Computed values

r²SCAN predicts that a Ti4Co3(11-20) slab (R-3, no. 148) has a surface energy γ of 2.32 J m⁻². PBEsol gives Rb2AgNbS4 (Fddd, no. 70) an average volume per atom of 28.8 A^3/atom. In the lab, it shows a volume of 29.60 Å³/atom (diffraction). r²SCAN gives BaSrGe3 (Cmmm, no. 65) a formation energy from the elements of -0.58 eV per atom. r²SCAN gives Mo6SbS8 (R-3, no. 148) a maximum ρλ over the transport axes of 67.9 ×10⁻¹⁶ Ω m². r2SCAN with spin–orbit coupling predicts that Rb2AlH2F3 (Cmmm, no. 65) has an energy separation of the spin-split valence bands of 0.00 meV, a spin-splitting parameter α of the valence band of 0.00 eV Å, a spin-orbit-induced spin splitting in the conduction band of 0.00 meV and a spin-splitting strength α in the conduction band of 0.00 eV Å. r2SCAN+rVV10 with HSE06 band edges predicts that Fd-3m MgAl2O4(110) on P42/mnm MnF2(100) has a ΔEv (MgAl2O4 relative to MnF2) of -0.77 eV and a ΔEc (MgAl2O4 relative to MnF2) of 1.68 eV. r²SCAN predicts that BaY2Mo4O16 (C2/c, no. 15) has a me* of 15.00 m_e. r2SCAN+D3(BJ)-ATM predicts that Ga6NP5 (Pmm2, no. 25) has a formation energy from the elements of -0.45 eV per atom.